Calculated properties

hexagonal La2PtAl3 in P63/mmc
functional: r2SCAN meta-GGA
K0: 84 GPa

tetragonal La7GeBi2N2 in I4/mmm
functional: r2SCAN+rVV10
K0: 65 GPa

trigonal Cd4Zn4Se7Te in P3m1
functional: Stillinger-Weber (force field)
K0: 60 GPa

orthorhombic NiCu3 in Pmmm
functional: r2SCAN meta-GGA
K0: 180 GPa

rhombohedral CrZr3Se8 in R-3m
functional: r2SCAN+rVV10
K0: 34 GPa

tetragonal AuZn in I41/amd
functional: r2SCAN meta-GGA
K0: 137 GPa
experimental value: AuZn (Pm-3m): bulk modulus 138.4 GPa (single crystal, from measured elastic constants)

GaAl2As2P in I-4m2
functional: DFT (PBEsol)
K0: 76 GPa

CaBiVO5 in P-1
functional: r2SCAN meta-GGA
K0: 51 GPa